With r2SCAN+rVV10, we obtain for Ag<sub>2</sub>HfTe<sub>3</sub> [C2/m] a ΔE<sub>f</sub> of -0.51 eV per atom. With r2SCAN+rVV10, we obtain for Ag<sub>3</sub>HfBr<sub>8</sub> [C222] a ΔE<sub>f</sub> of -0.86 eV per atom. With DFT-r2SCAN, we obtain for Y<sub>2</sub>Pt<sub>3</sub>In<sub>5</sub> [Cmc2<sub>1</sub>] a ΔE<sub>f</sub> of -0.86 eV per atom. Calculations on Ca3Ga4 [Immm] with DFT-r2SCAN yield a ΔE<sub>f</sub> of -0.55 eV per atom. Calculations on vulcanite copper(II) telluride with PBE0 yield a ΔE<sub>f</sub> of -0.14 eV per atom. In the lab, it shows a formation enthalpy of -6 kcal/mol (298 K). Calculations on ordered In<sub>0.2</sub>Al<sub>0.8</sub>As<sub>0.4</sub>Sb<sub>0.6</sub> [Cm] with DFT-PBEsol yield a ΔE<sub>f</sub> of -0.20 eV per atom. With DFT-HSE06, we obtain for KI [Fm-3m] a ΔE<sub>f</sub> of -1.63 eV per atom. Experimentally, it has a formation enthalpy of -330 kJ/mol, or -1.7 eV/atom (298 K, thermochemical table). With r2SCAN+U, we obtain for a substitutionally disordered alloy of Sr<sub>1.5</sub>Ba<sub>0.5</sub>Ti<sub>6</sub>O<sub>13</sub> [C2/m] a ΔE<sub>f</sub> of -3.33 eV per atom.